Simulation summary

We ran r²SCAN on OsK2O4 (space group C2/m, no. 12) and found that its modulus of the Os atomic spin moment with SO coupling is 0.66 μB and its modulus of the O atomic spin moment with SO coupling is 0.18 μB. When a (001) slab of AuNi (space group P4/nmm, no. 129) (20.8 Å film) is calculated with HSE (remark: doubtful), the work function is 4.79 eV. We ran GGA-PBEsol on WSrBa2O6 (space group I4/m, no. 87) (remark: without LO-TO splitting) and found that its highest phonon wavenumber at q = 0 (without LO–TO splitting) is 802 cm⁻¹. We ran LDA on Co4AgRuAl4 (space group P2/m) (remark: doubtful: it includes the strain energy of another functional's geometry) and found that its energy relative to the composition-weighted average of Co2AgAl2 and Co2RuAl2 in their R-3m forms is 34.62 meV atom⁻¹. We ran r²SCAN on HfTi4Mn (space group C2/m) and found that its abs(CQ) for Mn is 22.4 MHz and its max. NQR freq. (Mn) is 6.34 MHz. We ran DSH on OII-HfO2 and found that its calculated lowest direct band-gap energy E_dir is 5.539 eV and its median photon energy of the optical transitions is 11.20 eV. In experiments on HfO2 (monoclinic, P21/c), the smallest direct gap is 5.61 eV (powder, 300 K, diffuse reflectance). We ran r²SCAN+U+rVV10 on CuAgTl2Br5 (space group Cmc2_1, no. 36) and found that its electric field gradient Vzz at Ag is -1.41 ×10²¹ V/m², its quadrupole asymmetry parameter for silver is 0.63, its electric field gradient Vzz at Cu is -4.81 ×10²¹ V/m², its quadrupole asymmetry parameter for copper is 0.30, its abs(CQ) for Cu is 25.6 MHz and its max. NQR freq. (Cu) is 13.0 MHz. When SrMnIn3 (space group Pm-3m) (+2% uniaxial strain along [001], other dimensions held) is calculated with r²SCAN+rVV10, the maximum atom-resolved spin moment is 3.254 μB.